Computed values

[PET-MAD-S 1.6+D3(BJ) (machine-learned potential)] rhombohedral TlGaGe2Te2 (R3m): bulk modulus K = 31 GPa
[r²SCAN+rVV10] monoclinic ordered Rb0.5K1.5PtC2 (P2_1/m): bulk modulus K = 45 GPa
[GGA-PBEsol] hexagonal TiTaN2 (P-6m2): bulk modulus K = 324 GPa
[r²SCAN+rVV10] triclinic TlSnSbSe3 (P-1): bulk modulus K = 27 GPa
[GGA-PBEsol] CsCl-type CaTl (Pm-3m): bulk modulus K = 37 GPa
[GGA-PBEsol] fergusonite LaNbO4 (C2/c), at 8 GPa: bulk modulus K = 171 GPa [observed: LaNbO4 (C2/c): bulk modulus 111 GPa (high-pressure study to 3.3 GPa)]
[PET-MAD-S 1.6 (machine-learned potential)] trigonal Ti2VCN2 (P3m1): bulk modulus K = 260 GPa
[r²SCAN] hexagonal LuAgSn (P6_3mc): bulk modulus K = 81 GPa